Simulation summary

## LiPt7 [Fm-3m], compare: mixture
DFT (LDA) results
volume in the local-density approximation: 14.27 Å3/atom
E_f (LDA): -0.260 eV per atom
experiment: volume = 14.41 Å³/atom (diffraction)